DFT results

Calculations on Ag1 Au3 Bi2 in R3̄m with r2SCAN meta-GGA yield a density of 14.33 g/cm3, an E_hull (compound itself excluded from the hull) of 59 meV per atom, a cohesive energy of 2.93 eV per atom and a total density of states (TDOS) at EF of 0.23 per eV per atom.
Calculations on N1 O5 Tl1 W2 in Ima2 with r2SCAN meta-GGA yield a density of 7.91 g/cm3, an E_hull (compound itself excluded from the hull) of 49 meV per atom and a cohesive energy of 5.89 eV per atom.
Calculations on Al2 Ir1 Rh1 in Fm3̄m with GGA-PBEsol yield a net magnetization of 0.00 μB per atom.
With HSE06@PBE, we obtain for Bi1 Rb1 S2 in R3̄m a theoretical bandgap of 2.04 eV. When Bi1 Rb1 S2 (R-3m) is measured, the band gap is 1.36 eV (300 K, thermal gap).
With r2SCAN+rVV10, we obtain for Bi1 Mn1 Ni1 in P4/nmm a density of 9.86 g/cm3, an E_hull (compound itself excluded from the hull) of 150 meV per atom, a cohesive energy of 3.68 eV per atom and a total density of states (TDOS) at EF of 0.47 per eV per atom.
Calculations on Ge1 Hf1 O4 in P4̄m2 with GGA-PBE (remark: doubtful) yield a hole effective mass mh* harmonically averaged over directions of 1.572 mₑ.
With r2SCAN+rVV10, we obtain for Pt2SiS4 in P4/nmm a density of 5.82 g/cm3, an E_hull (compound itself excluded from the hull) of 178 meV per atom and a cohesive energy of 4.64 eV per atom.
With GGA-PBEsol, we obtain for ordered Sc₀.₇₅Al₀.₂₅N in I4/mmm (ε_biax = -0.5% in the (001) plane) a transverse wave speed cT in a polycrystalline solid of 6.262 km s⁻¹ and a Debye temperature from elastic constants of 940.9 K.